First-principles data

r2SCAN predicts that rhombohedral FeNi (#166) has a calculated VBM–CBM gap of 0.00 eV.
PBEsol gives orthorhombic CaTi$_{2}$O$_{5}$ (#59) a calculated VBM–CBM gap of 3.05 eV.
HSEsol predicts that the (1 1 0) surface of cubic Nb$_{2}$VMo (#216) (slab thickness = 6.7 Å) has a calculated VBM–CBM gap of 0.00 eV.
r2SCAN predicts that RhPt2Sn (P4/mmm) (-2.4% uniaxial strain along [110]) has a calculated VBM–CBM gap of 0.00 eV.
r2SCAN gives BeCu2SnTe4 (I-4) (-2.4% uniaxial strain along [100], other dimensions held) a calculated VBM–CBM gap of 0.21 eV.
In the lab, Ba2As2Se5 (monoclinic Ba2As2Se5 type, P21) shows a band gap of 1.45 eV (powder, diffuse reflectance). HSE06 predicts that Ba2As2Se5 (Cc) has a calculated VBM–CBM gap of 0.00 eV.
HSE06 gives rhombohedral Ag$_{7}$Nb(SO$_{4}$)$_{6}$ (#148) a calculated VBM–CBM gap of 3.05 eV.
PBEsol predicts that orthorhombic Tl$_{2}$SBr$_{3}$Cl$_{3}$ (#42) has a calculated VBM–CBM gap of 1.46 eV.
HSE06 predicts that monoclinic FrCrV$_{2}$O$_{7}$ (#13) has a calculated VBM–CBM gap of 3.13 eV.
HSE06 gives monoclinic Ag$_{3}$HgI$_{3}$ (#12) a calculated VBM–CBM gap of 2.19 eV.
HSE06 gives Ag2Cu3 (R-3m) a calculated VBM–CBM gap of 0.00 eV.
r2SCAN predicts that tetragonal AgAlGe$_{2}$As$_{4}$ (#82) has a calculated VBM–CBM gap of 0.24 eV.